r²SCAN run on Ca2ScGaS5 (space group Cmc21, No. 36) finished: bulk modulus K = 55 GPa
r²SCAN run on SrGe2B2O8 (space group Pnma, No. 62) finished: bulk modulus K = 95 GPa
r2SCAN+rVV10 run on C16H18O6 (space group P-1) finished: bulk modulus K = 14 GPa
r²SCAN run on AuSnSe2 (space group R-3m, No. 166) finished: bulk modulus K = 77 GPa
r2SCAN+rVV10 run on inverse spinel MgFe2O4 (space group Imma, No. 74) finished: bulk modulus K = 187 GPa [experiment: MgFe2O4 (spinel, Fd-3m): bulk modulus 170.5 GPa (300 K, powder XRD equation of state)]
r²SCAN run on ZrNbAg (space group P4/nmm) finished: bulk modulus K = 130 GPa
r²SCAN run on Ba3Ca7 (space group C2/m) finished: bulk modulus K = 14 GPa
r²SCAN run on Cd2Si2As3P (space group C2) finished: bulk modulus K = 72 GPa
r²SCAN run on NdRhCu (space group Pnma, No. 62) finished: bulk modulus K = 106 GPa
SevenNet-0 (machine-learned potential) run on BaPtSnSi2 (space group I4mm) finished: bulk modulus K = 62 GPa
r2SCAN+rVV10 run on Tl2HgS4 (space group I-4, No. 82) finished: bulk modulus K = 32 GPa
r²SCAN run on MnFeAlSi (space group Pmmm) finished: bulk modulus K = 146 GPa
r²SCAN run on Y9Mg5Ni4 (space group P4/mmm, No. 123) finished: bulk modulus K = 54 GPa
PET-OMat-S (machine-learned potential) run on Pt4Au3 (space group R-3m) finished: bulk modulus K = 190 GPa
r²SCAN run on MnPd9In2 (space group P4/mmm, No. 123) finished: bulk modulus K = 161 GPa
GFN1-xTB (tight binding) run on Ga4AlP3As2 (space group Imm2, No. 44) finished: bulk modulus K = 65 GPa
r²SCAN run on NbFeIrPt (space group I-4m2, No. 119) finished: bulk modulus K = 253 GPa
r²SCAN run on Ta10NbPd (space group P4/mmm) finished: bulk modulus K = 204 GPa
PET-OMat-S (machine-learned potential) run on La2Sn3SiSb2 (space group Fmmm, No. 69) finished: bulk modulus K = 57 GPa
r²SCAN run on MgTaRu2 (space group P4/mmm, No. 123) finished: bulk modulus K = 183 GPa
PET-MAD-S 1.6 (machine-learned potential) run on Ba2GaVO6 (space group Fm-3m) finished: bulk modulus K = 170 GPa
r²SCAN run on SrSi6 (space group Cmcm, No. 63) finished: bulk modulus K = 81 GPa
r²SCAN run on InS (space group Pnnm, No. 58) finished: bulk modulus K = 27 GPa
r²SCAN run on ZnB2O4 (space group C2/c, No. 15) finished: bulk modulus K = 136 GPa